[r2SCAN+U+rVV10] Mg3CoCl8 (R-3m): mean Bader effective charge QB of Mg = 1.74 e, mean Bader effective charge QB of Co = 1.27 e, mean Bader effective charge QB of Cl = -0.81 e
[PBEsol] cubic RbTcF6 (Fm-3m), +1% biaxial strain in the (110) plane: lowest optical phonon frequency at Γ (imaginary shown as negative) = 10.72 1/cm
[r2SCAN+U] monoclinic Mg2NiO3 (C2/m), at 300 K: cutoff frequency for 50% of the phonon heat transport = 99 1/cm, cutoff frequency for 90% of the phonon heat transport = 325 1/cm
[r²SCAN] monoclinic Ag2Al (P2_1/m): reflectance dip wavelength = 460 nm, minimum reflectance of the dip = 63 %
[r²SCAN] VW5Mo4 (P4/mmm): imaginary dielectric function ε2 (interband only) at 0.5 eV = 46, imaginary dielectric function ε2 (interband only) at 0.75 eV = 31, imaginary dielectric function ε2 (interband only) at 1 eV = 32, imaginary dielectric function ε2 (interband only) at 1.25 eV = 32, imaginary dielectric function ε2 (interband only) at 1.5 eV = 31, imaginary dielectric function ε2 (interband only) at 2 eV = 25
[r²SCAN] orthorhombic Ca7RhN6 (Ibam): me*[100] = 4.5 m_0, me* along b = 5.0 m_0, conduction-band effective mass along c = 19 m_0
[r²SCAN] monoclinic Mg2Nb2O7 (C2/m): calculated direct gap Eg^dir = 4.04 eV
[r²SCAN] ZnBe3O4 (I-42m): shear modulus = 115 GPa, Young's modulus of elasticity = 289 GPa
[N12-SX] rhombohedral Cd2Zn2S3Te (R3m), (11-20) slab, 4.0 Å film: CBM depth below vacuum = 2.90 eV
[r2SCAN with spin–orbit coupling] tetragonal Pt4SeS3 (P-4m2), n-type carriers (remark: The undoped crystal's own electrons and holes change the coefficient by 10 μV/K or more up to 10¹⁸ per cm³ at 600 K and up to 10¹⁹ at 900 K, and the second set's often at heavier doping and lower temperature too. Those values hang on the gap, and on giving electrons and holes the same relaxation time. r2SCAN usually makes a gap too narrow. HSE06 gives these bands a gap of 1.44 eV): thermoelectric power (TEP) at 900 K with doping of 1e+18 per cubic centimetre = -18 uV/K, thermoelectric power (TEP) at 900 K with doping of 1e+19 per cubic centimetre = -233 uV/K, thermoelectric power (TEP) at 900 K with doping of 1e+20 per cubic centimetre = -283 uV/K, thermoelectric power (TEP) at 900 K with doping of 1e+21 per cubic centimetre = -128 uV/K
[r²SCAN] hexagonal Y3Sc (P-6m2): lightness in the CIE L*a*b* color space = 79, colour parameter a* = 0.00, b* = 0.00, colour coordinate C* (CIELAB) = 0.00
[r²SCAN] orthorhombic Mg4La2NiAu (Amm2), (110) slab, 9.7 Å film: electronic density of states near the Fermi level (within about 0.2 eV) = 0.715 states/eV per atom
[r2SCAN+U shifted to the HSE06 gap] MnInAlF6 (P312): ordinary refractive index at 589 nm = 1.60, nc(589 nm) = 1.57
[r2SCAN+rVV10] monoclinic C16H18FNO2 (C2): hole effective mass along b = 5.7 m_0, effective mass of holes at 7° to the ab-plane normal = 29 m_0
[r2SCAN+U] β'-Mo9O26: shear modulus = 49.8 GPa, Young's modulus of elasticity = 128 GPa, Poisson's ratio ν = 0.28, mass density = 4.24 g/cm3, bulk modulus −V(∂P/∂V) = 86.8 GPa, universal elastic anisotropy (AU) = 0.74
[r2SCAN with the RPA's correction] Heusler Pd2TiSn, neutral missing Pd atom: Pd vacancy formation energy with RPA correction = 1.29 eV
[r²SCAN] monoclinic CaLa2B10O19 (C2), at 600 K: median phonon MFP for thermal transport = 16 nm, v_median of heat-carrying phonons = 3.3 km s⁻¹, median lifetime of heat-carrying phonons = 4.1 ps
[r2SCAN, with independent particles] tetragonal Cu2HgIn2 (P4/mbm): k (film, λ = 365 nm) = 2.97, film n at 365 nm = 0.83
[r2SCAN+rVV10] monoclinic Tl3CrSe3 (P2_1/m): chromium electric field gradient (Vzz) = -1.03 ×10²¹ V/m², η of the EFG at Cr = 0.83, absolute value of the nuclear quadrupole coupling constant of chromium = 3.75 MHz, highest Cr NQR frequency = 2.08 MHz
[r²SCAN] Mg2Ni3As (P63/mmc): net magnetization = 0.00 μ_B/atom
[HSE06 with spin–orbit coupling] rhombohedral Te2Se (R3m): σ/τ at zero doping and T = 300 K = 0.00071 ×10¹⁸ per Ω m s, σ/τ at zero doping and T = 600 K = 0.13 ×10¹⁸ per Ω m s, σ/τ at zero doping and T = 900 K = 0.99 ×10¹⁸ per Ω m s
[r2SCAN+U] monoclinic SrHfVO5 (C2/c): mean V spin magnetic moment including the spin polarization it induces = 1 Bohr magnetons
[r2SCAN+rVV10] tetragonal La2SnAs4 (P-4m2): reflectivity for light of wavelength 450 nm = 42 %, reflectivity for light of wavelength 550 nm = 38 %, reflectivity for light of wavelength 633 nm = 41 %, reflectivity for light of wavelength 650 nm = 45 %
[HSE06 with spin–orbit coupling] beta-PbO, hole transport: thermoelectric power (TEP) at 900 K with doping of 1e+18 per cubic centimetre = 846 uV/K, thermoelectric power (TEP) at 900 K with doping of 1e+19 per cubic centimetre = 648 uV/K, thermoelectric power (TEP) at 900 K with doping of 1e+20 per cubic centimetre = 449 uV/K, thermoelectric power (TEP) at 900 K with doping of 1e+21 per cubic centimetre = 252 uV/K
[r2SCAN+rVV10] Cs3U3NpS8 (R-3m): saturation magnetisation μ_0M_s = 0.29 T, spin polarisation at the Fermi level = 100 %
[r²SCAN] monoclinic LuBiO4 (C2/c): lutetium electric field gradient (Vzz) = -8.89 ×10²¹ V/m², η of the EFG at Lu = 0.05, absolute value of the nuclear quadrupole coupling constant of lutetium = 750 MHz, highest Lu NQR frequency = 161 MHz, bismuth electric field gradient (Vzz) = -20.0 ×10²¹ V/m², η of the EFG at Bi = 0.22
[r²SCAN] BaPdO3 (P63cm): mean Bader effective charge QB of Ba = 1.64 e, mean Bader effective charge QB of Pd = 1.38 e, mean Bader effective charge QB of O = -1.01 e
[r²SCAN] triclinic K2SiO2S (P-1): mean atomic volume = 20.2 Å³/atom
[HSE06 with spin–orbit coupling] triclinic MgGe2O5 (P-1), n-type carriers: thermoelectric power (TEP) at 300 K with doping of 1e+18 per cubic centimetre = -354 uV/K, thermoelectric power (TEP) at 300 K with doping of 1e+19 per cubic centimetre = -169 uV/K, thermoelectric power (TEP) at 300 K with doping of 1e+20 per cubic centimetre = -48 uV/K
[r²SCAN] Zn2GeO4 (R-3) (remark: without LO-TO splitting): highest-frequency Γ mode without LO–TO splitting = 797 1/cm [lab value: highest zone-centre phonon 802 cm⁻¹ (micro-Raman)]
[r2SCAN+rVV10] film of P6/mmm HfB2(10-11) on P-6m2 WC(10-10): work of separation per unit area = 4.42 J m-2, closest atomic contact across the interface = 1.61 Å, ΔΦ (HfB2 relative to WC) = -1.06 eV
[r²SCAN] MgZn7O8 (P3m1): energy separation ΔE to the next valence band = 0.00 eV